Calculated properties

1. double perovskite La2ZnPtO6, T/K = 300: r2SCAN lattice thermal conductivity (a) 4.3 W/(m K), lattice thermal conductivity (b) 3.5 W/(m K), lattice thermal conductivity (c) 4.5 W/(m K)
2. KYS2 [R-3m], at 300 K: r²SCAN+rVV10 lattice thermal conductivity 5.8 W/(m K), isotopically pure lattice thermal conductivity 5.8 W/(m K), lattice thermal conductivity in 100 nm grains 4.3 W/(m K), lattice thermal diffusivity 3.8 mm²/s, isochoric heat capacity 1.52 MJ/(m³ K), heat capacity weighted anharmonic linewidth percent of frequency 1.2
3. FeBO3 [Pnma], at 600 K: r²SCAN+U lattice thermal conductivity (a) 5.7 W/(m K), lattice thermal conductivity (b) 5.6 W/(m K), lattice thermal conductivity (c) 5.0 W/(m K)
4. ZnBeTe2 [Cm, no. 8], T/K = 300: r²SCAN+rVV10 lattice thermal conductivity (a) 14 W/(m K), lattice thermal conductivity (b) 18 W/(m K), lattice thermal conductivity (c) 16 W/(m K)
5. cristobalite-type phosphorus oxynitride [I212121, no. 24], T/K = 300: r2SCAN lattice thermal conductivity 56 W/(m K), isotopically pure lattice thermal conductivity 56 W/(m K), lattice thermal conductivity in 100 nm grains 31 W/(m K), lattice thermal diffusivity 31 mm²/s, isochoric heat capacity 1.83 MJ/(m³ K), heat capacity weighted anharmonic linewidth percent of frequency 0.64
6. barium oxide [P63/mmc, no. 194], T/K = 300: r²SCAN+rVV10 lattice thermal conductivity 7.0 W/(m K), isotopically pure lattice thermal conductivity 7.0 W/(m K), lattice thermal conductivity in 100 nm grains 4.5 W/(m K), lattice thermal diffusivity 4.5 mm²/s, isochoric heat capacity 1.56 MJ/(m³ K), heat capacity weighted anharmonic linewidth percent of frequency 5.3; vs experiment: BaO (Fm-3m): thermal conductivity 3 W/(m K) (ceramic, 298 K)
7. α-V2O5 [Pmmn], at 600 K: r²SCAN+rVV10 lattice thermal conductivity 3.6 W/(m K), isotopically pure lattice thermal conductivity 3.6 W/(m K), lattice thermal conductivity in 100 nm grains 3.1 W/(m K), lattice thermal diffusivity 1.2 mm²/s, isochoric heat capacity 3.01 MJ/(m³ K), heat capacity weighted anharmonic linewidth percent of frequency 5.5
8. Sr2ZnBiN [P21/m], at 300 K: r²SCAN+rVV10 lattice thermal conductivity (a) 2.1 W/(m K), lattice thermal conductivity (b) 2.8 W/(m K), lattice thermal conductivity (c) 1.6 W/(m K)
9. SnSeS [C2/m, no. 12], T/K = 300: r²SCAN+rVV10 lattice thermal conductivity 8.3 W/(m K), isotopically pure lattice thermal conductivity 8.5 W/(m K), lattice thermal conductivity in 100 nm grains 4.9 W/(m K), lattice thermal diffusivity 5.4 mm²/s, isochoric heat capacity 1.55 MJ/(m³ K), heat capacity weighted anharmonic linewidth percent of frequency 2.1
10. Ba2ZnN2 [I4/mmm], at 300 K: r2SCAN lattice thermal conductivity (a) 2.6 W/(m K), lattice thermal conductivity (b) 2.6 W/(m K), lattice thermal conductivity (c) 3.2 W/(m K)
11. LiSr3OsO6 [R-3c], at 300 K: r2SCAN lattice thermal conductivity 3.2 W/(m K), isotopically pure lattice thermal conductivity 3.2 W/(m K), lattice thermal conductivity in 100 nm grains 2.5 W/(m K), lattice thermal diffusivity 1.3 mm²/s, isochoric heat capacity 2.51 MJ/(m³ K), heat capacity weighted anharmonic linewidth percent of frequency 4.6
12. La2InGaO6 [P21/c], at 300 K: r2SCAN lattice thermal conductivity (a) 4.6 W/(m K), lattice thermal conductivity (b) 3.8 W/(m K), lattice thermal conductivity (c) 4.5 W/(m K)
13. AgZn2GaSe4 [I-42m, no. 121], T/K = 300: r2SCAN lattice thermal conductivity 3.2 W/(m K), isotopically pure lattice thermal conductivity 3.2 W/(m K), lattice thermal conductivity in 100 nm grains 1.8 W/(m K), lattice thermal diffusivity 1.9 mm²/s, isochoric heat capacity 1.66 MJ/(m³ K), heat capacity weighted anharmonic linewidth percent of frequency 2.1
14. PbFCl-type barium fluorobromide, T/K = 600: r²SCAN+rVV10 lattice thermal conductivity (a) 1.6 W/(m K), lattice thermal conductivity (b) 1.6 W/(m K), lattice thermal conductivity (c) 1.1 W/(m K)
15. CaY2O4 [Cmcm, no. 63], T/K = 600: r2SCAN lattice thermal conductivity (a) 3.4 W/(m K), lattice thermal conductivity (b) 2.5 W/(m K), lattice thermal conductivity (c) 2.2 W/(m K)
16. Na4NpO5 [I4/m], at 300 K: r2SCAN lattice thermal conductivity (a) 5.2 W/(m K), lattice thermal conductivity (b) 5.2 W/(m K), lattice thermal conductivity (c) 8.1 W/(m K)
17. R-phase bismuth ferrite, T/K = 300: r²SCAN+U lattice thermal conductivity 3.8 W/(m K), isotopically pure lattice thermal conductivity 3.8 W/(m K), lattice thermal conductivity in 100 nm grains 2.6 W/(m K), lattice thermal diffusivity 1.4 mm²/s, isochoric heat capacity 2.73 MJ/(m³ K), heat capacity weighted anharmonic linewidth percent of frequency 4.7; vs experiment: thermal conductivity 2.17 W/(m K) (295 K, optothermal Raman thermometry)
18. La2Zr2O5Se2 [I4/mmm], at 600 K: r2SCAN lattice thermal conductivity 3.5 W/(m K), isotopically pure lattice thermal conductivity 3.5 W/(m K), lattice thermal conductivity in 100 nm grains 2.7 W/(m K), lattice thermal diffusivity 1.6 mm²/s, isochoric heat capacity 2.10 MJ/(m³ K), heat capacity weighted anharmonic linewidth percent of frequency 5.1
19. MgFeSiO4 [Pnma, no. 62], T/K = 600: r²SCAN+U lattice thermal conductivity (a) 2.4 W/(m K), lattice thermal conductivity (b) 3.9 W/(m K), lattice thermal conductivity (c) 4.1 W/(m K)
20. Cs2SeBr4Cl2 [I4/mmm, no. 139], T/K = 300: r²SCAN+rVV10 lattice thermal conductivity (a) 0.58 W/(m K), lattice thermal conductivity (b) 0.58 W/(m K), lattice thermal conductivity (c) 0.82 W/(m K)
21. Eu4OCl6 [P63mc], at 300 K: r²SCAN+rVV10 lattice thermal conductivity 0.89 W/(m K), isotopically pure lattice thermal conductivity 0.90 W/(m K), lattice thermal conductivity in 100 nm grains 0.69 W/(m K), lattice thermal diffusivity 0.56 mm²/s, isochoric heat capacity 1.61 MJ/(m³ K), heat capacity weighted anharmonic linewidth percent of frequency 4.0
22. tristrontium silicate [P4/ncc, no. 130], T/K = 300: r2SCAN lattice thermal conductivity (a) 1.9 W/(m K), lattice thermal conductivity (b) 1.9 W/(m K), lattice thermal conductivity (c) 1.6 W/(m K)
23. K2MgMo2O8·2H2O [P-1], at 300 K: r2SCAN lattice thermal conductivity 1.8 W/(m K), isotopically pure lattice thermal conductivity 1.8 W/(m K), lattice thermal conductivity in 100 nm grains 1.6 W/(m K), lattice thermal diffusivity 0.85 mm²/s, isochoric heat capacity 2.10 MJ/(m³ K)
24. Fe3(PO4)2(OH)2 [P21/c, no. 14], T/K = 600: r²SCAN+U lattice thermal conductivity (a) 2.2 W/(m K), lattice thermal conductivity (b) 2.1 W/(m K), lattice thermal conductivity (c) 1.5 W/(m K)
25. nickel niobate [P321, no. 150], T/K = 300: r²SCAN+U lattice thermal conductivity (a) 3.8 W/(m K), lattice thermal conductivity (b) 3.8 W/(m K), lattice thermal conductivity (c) 4.9 W/(m K)
26. 1T-HfS2 [P-3m1], at 600 K: r²SCAN+rVV10 lattice thermal conductivity 6.2 W/(m K), isotopically pure lattice thermal conductivity 6.3 W/(m K), lattice thermal conductivity in 100 nm grains 3.9 W/(m K), lattice thermal diffusivity 3.5 mm²/s, isochoric heat capacity 1.80 MJ/(m³ K), heat capacity weighted anharmonic linewidth percent of frequency 6.0
27. LaScGe2O7 [C2, no. 5], T/K = 600: r2SCAN lattice thermal conductivity 2.0 W/(m K), isotopically pure lattice thermal conductivity 2.1 W/(m K), lattice thermal conductivity in 100 nm grains 1.8 W/(m K), lattice thermal diffusivity 0.74 mm²/s, isochoric heat capacity 2.76 MJ/(m³ K), heat capacity weighted anharmonic linewidth percent of frequency 5.0
28. RbGdTe4 [P4/nbm, no. 125], T/K = 300: r²SCAN+rVV10 lattice thermal conductivity 1.4 W/(m K), isotopically pure lattice thermal conductivity 1.4 W/(m K), lattice thermal conductivity in 100 nm grains 1.1 W/(m K), lattice thermal diffusivity 1.2 mm²/s, isochoric heat capacity 1.15 MJ/(m³ K), heat capacity weighted anharmonic linewidth percent of frequency 2.0
29. MnSnTeO6 [P-31c], at 600 K: r²SCAN+U lattice thermal conductivity 3.8 W/(m K), isotopically pure lattice thermal conductivity 3.8 W/(m K), lattice thermal conductivity in 100 nm grains 3.0 W/(m K), lattice thermal diffusivity 1.2 mm²/s, isochoric heat capacity 3.11 MJ/(m³ K), heat capacity weighted anharmonic linewidth percent of frequency 2.9
30. calcium selenite [P21/c, no. 14], T/K = 600: r2SCAN lattice thermal conductivity 1.7 W/(m K), isotopically pure lattice thermal conductivity 1.7 W/(m K), lattice thermal conductivity in 100 nm grains 1.5 W/(m K), lattice thermal diffusivity 0.62 mm²/s, isochoric heat capacity 2.71 MJ/(m³ K), heat capacity weighted anharmonic linewidth percent of frequency 6.0
31. NASICON-type TlTi2(PO4)3, T/K = 300: r2SCAN lattice thermal conductivity 1.9 W/(m K), isotopically pure lattice thermal conductivity 1.9 W/(m K), lattice thermal conductivity in 100 nm grains 1.8 W/(m K), lattice thermal diffusivity 0.92 mm²/s, isochoric heat capacity 2.08 MJ/(m³ K)
32. vanadyl molybdate [Cm, no. 8], T/K = 300: r²SCAN+U lattice thermal conductivity 7.5 W/(m K), isotopically pure lattice thermal conductivity 7.5 W/(m K), lattice thermal conductivity in 100 nm grains 5.1 W/(m K), lattice thermal diffusivity 3.0 mm²/s, isochoric heat capacity 2.49 MJ/(m³ K), heat capacity weighted anharmonic linewidth percent of frequency 2.6